Computed values

Calculations on AlN (#225) (-1% uniaxial strain along [110]) with LDA yield a mean atomic volume of 8.0 Å³/atom. Experiment gives unstrained AlN (P63mc) a volume of 10.43 Å³/atom (diffraction).
Calculations on In3Al4P4As3 (#160) (at 1 GPa) with r2SCAN+D4 yield a mean atomic volume of 23.2 Å³/atom.
Calculations on α-MoB2 with vdW-DF3-opt1 yield a mean atomic volume of 8.7 Å³/atom. Experiment gives it a volume of 8.27 Å³/atom (diffraction).
With r²SCAN, we obtain for Cd7HgTe8 (P3m1) a mean atomic volume of 35.3 Å³/atom.
Calculations on Tb2FeSi2 (#12) with r²SCAN yield a mean atomic volume of 19.6 Å³/atom. Measurements on it find a volume of 19.24 Å³/atom (diffraction).
Calculations on Ta3WCo2 (#42) with MACE-MPA-0 (machine-learned potential) yield a mean atomic volume of 15.2 Å³/atom.
With HSE06+D3, we obtain for RbSmGeSe4 (P212121) a mean atomic volume of 28.4 Å³/atom. In the lab, RbSmGeSe4 (P212121) shows a volume of 29.92 Å³/atom (298 K, diffraction).
Calculations on Ti2PtSi2 (#12) with vdW-DF-cx yield a mean atomic volume of 15.0 Å³/atom.
Calculations on C9H7N3 (#2) with r2SCAN+rVV10 yield a mean atomic volume of 10.1 Å³/atom. In experiments on it, the volume is 10.68 Å³/atom (100 K, diffraction).
With r²SCAN, we obtain for Mn3Fe7B10 (Pccn) a mean atomic volume of 8.4 Å³/atom.
Calculations on Li2CdSiSe2STe (#8) (+1.6% biaxial strain in the (001) plane) with r²SCAN yield a mean atomic volume of 24.8 Å³/atom.
With r2SCANh, we obtain for BaYCuS3 (Cmcm) a mean atomic volume of 23.1 Å³/atom.